Computed values

CuHgInTe3 (Cm) | r²SCAN+rVV10 | N(E$_F$) with SOC: 0.001 per eV per atom
AgBiS$_2$ (R$\bar{3}$m, No. 166) | r²SCAN+SOC (remark: The undoped crystal's own electrons and holes change the coefficient by 10 μV/K or more up to 10¹⁹ per cm³ at 600 K and up to 10²⁰ at 900 K, and the second set's often at heavier doping and lower temperature too. Those values hang on the gap, and on giving electrons and holes the same relaxation time. r2SCAN usually makes a gap too narrow. HSE06 gives these bands a gap of 0.67 eV) | ratio of a-axis electrical conductivity to relaxation time at room temperature without doping: 0.0032 ×10¹⁸ per Ω m s | ratio of a-axis electrical conductivity to relaxation time at 600 K without doping: 0.39 ×10¹⁸ per Ω m s | ratio of a-axis electrical conductivity to relaxation time at 900 K without doping: 2.4 ×10¹⁸ per Ω m s | conductivity-to-relaxation-time ratio (undoped, c direction, 300 K): 0.0012 ×10¹⁸ per Ω m s | conductivity-to-relaxation-time ratio (undoped, c direction, 600 K): 0.16 ×10¹⁸ per Ω m s | conductivity-to-relaxation-time ratio (undoped, c direction, 900 K): 1.1 ×10¹⁸ per Ω m s
Ba$_2$CuTe$_3$ (Pnma, No. 62) | DFT (r2SCAN) | calculated density: 5.65 g/cm³ | E$_{compound}$ − E$_{competing}$ phases: 69 meV atom⁻¹ | cohesive energy per atom: 3.84 eV atom⁻¹ | density of states at the Fermi energy: 0.71 per eV per atom
BFeO$_3$ (Pnma, No. 62) | r²SCAN+U | E above hull: 38 meV atom⁻¹ | calculated density: 4.10 g/cm³ [expt.: BFeO3 (trigonal, R-3c): density 4.28 g/cm³ (298 K, X-ray density)]
AlN$_5$Ti$_3$ (P6$_3$/mmc, No. 194) | DFT (r2SCAN) | calculated smallest direct band-gap energy E$_g$,dir: 0.71 eV
LaAgTe2 (P21/c) | r²SCAN+rVV10 shifted to the HSE06 gap | calculated absorption onset relative to the band gap: 0.18 eV | direct absorption edge (α = 10 μm⁻¹): 2.36 eV | 589 nm absorption coefficient due to k-conserving transitions: 1.2 per μm | ideal solar conversion efficiency of a 0.5 micron thick PV cell without phonon-assisted absorption: 19.8 %
Cu$_{10}$Hg$_3$S$_{20}$Sn$_5$Zn$_2$ (C2, No. 5), (20$\bar{1}$) facet, S termination above Zn, from the bulk band edges | hybrid DFT (HSE06) | CBM depth below vacuum: 5.16 eV
AgHg$_3$O$_6$Sb (R$\bar{3}$c, No. 167) | DFT (r2SCAN) | silver phonon band centre: 64 cm⁻¹ | mercury phonon band centre: 91 cm⁻¹ | antimony phonon band centre: 227 cm⁻¹ | oxygen phonon band centre: 419 cm⁻¹
TiNbMoAl (P4mm), +5.4% shear strain between [001] and [110] | DFT (PBEsol) | minimum optical phonon frequency ω$_{min}$ at the Γ point (imaginary modes negative): 155.5 cm⁻¹
CaNa$_{10}$Sn$_{12}$ (I$\bar{4}$3m, No. 217) | DFT (r2SCAN) | average volume per atom: 30.6 Å^3/atom [expt.: volume 30.42 Å³/atom (293 K, diffraction)]
InOTi$_3$ (Cmcm, No. 63) | DFT (r2SCAN) | calculated density: 6.13 g/cm³ | E$_{compound}$ − E$_{competing}$ phases: 26 meV atom⁻¹ | cohesive energy per atom: 5.13 eV atom⁻¹ | density of states at the Fermi energy: 0.53 per eV per atom
As$_2$In$_3$NaSe$_2$ (P$\bar{4}$m2, No. 115) | DFT (r2SCAN) | average volume per atom: 29.6 Å^3/atom
Co3Ni4Rh (C2/m) | DFT (r2SCAN) | average volume per atom: 11.1 Å^3/atom
CaBi6O4(PO4)4 (P-1), electrons | r²SCAN+SOC | absolute Seebeck coefficient S(T = 300 K) at doping level N = 1e+18 cm⁻³: -663 μV K⁻¹ | absolute Seebeck coefficient S(T = 300 K) at doping level N = 1e+19 cm⁻³: -465 μV K⁻¹ | absolute Seebeck coefficient S(T = 300 K) at doping level N = 1e+20 cm⁻³: -269 μV K⁻¹ | absolute Seebeck coefficient S(T = 300 K) at doping level N = 1e+21 cm⁻³: -89 μV K⁻¹
CaCd2O3 (Cmcm), temperature: 300 | hybrid DFT (HSE06) | κ$_L$ along c at room temperature (HSE06, phonon BTE): 17.52 W m⁻¹ K⁻¹
GeK$_2$SeTe (P2$_1$/m, No. 11) | hybrid DFT (HSE06) | calculated minimum direct band gap: 1.764 eV
MoSi$_6$Ta$_2$ (C222, No. 21) | DFT (r2SCAN) | bulk modulus B: 202 GPa
Nb2N3 (Pnma), (201) surface | DFT (r2SCAN) | surface energy γ: 1.89 J m⁻²
Na2BaCrO4 (I-42m) | r²SCAN+U shifted to the HSE06 gap | zero-frequency electronic refractive index: 1.82 | electronic contribution to the dielectric constant: 3.29 | real part of the complex refractive index at 589 nm: 1.85 | long-wavelength refractive-index anisotropy: 0.000 | birefringence Δn at 589 nm: 0.003 | Abbe number (ν$_d$): 29
CdMnO$_6$Pu (P$\bar{3}$1c, No. 163) | r²SCAN+U | E above hull: 132 meV atom⁻¹ | calculated density: 7.45 g/cm³
Ca$_2$Cu$_4$GaGe$_3$ (P$\bar{4}$m2, No. 115) | DFT (r2SCAN) | nearest-neighbour Cu–Ge distance: 2.40 Å | nearest-neighbour Cu–Ga distance: 2.47 Å | nearest-neighbour Ca–Ge distance: 3.12 Å
Si5O(PO4)6 (R-3) | DFT (r2SCAN) | electron effective mass: 0.55 m_e
CuF (I4$_1$/amd, No. 141) | DFT (r2SCAN) | E above hull: 244 meV atom⁻¹ | cohesive energy per atom: 3.52 eV atom⁻¹ | calculated density: 4.97 g/cm³
theta-Al2O3 (C2/m), Mg on Al's site next to N on O's site | PBE0 | E$_b$ ($\mathrm{Mg_{Al}}^{0}$ + $\mathrm{N_{O}}^{+2}$ ⇌ ($\mathrm{Mg_{Al}}$–$\mathrm{N_{O}}$)$^{+2}$, energy released on pairing): 1.41 eV | E$_b$ ($\mathrm{Mg_{Al}}^{-1}$ + $\mathrm{N_{O}}^{+2}$ ⇌ ($\mathrm{Mg_{Al}}$–$\mathrm{N_{O}}$)$^{+1}$, energy released on pairing): 1.29 eV | E$_b$ ($\mathrm{Mg_{Al}}^{-1}$ + $\mathrm{N_{O}}^{+1}$ ⇌ ($\mathrm{Mg_{Al}}$–$\mathrm{N_{O}}$)$^{0}$, energy released on pairing): 0.33 eV | E$_b$ ($\mathrm{Mg_{Al}}^{-1}$ + $\mathrm{N_{O}}^{0}$ ⇌ ($\mathrm{Mg_{Al}}$–$\mathrm{N_{O}}$)$^{-1}$, energy released on pairing): -0.29 eV | E$_b$ ($\mathrm{Mg_{Al}}^{-1}$ + $\mathrm{N_{O}}^{-1}$ ⇌ ($\mathrm{Mg_{Al}}$–$\mathrm{N_{O}}$)$^{-2}$, energy released on pairing): -1.04 eV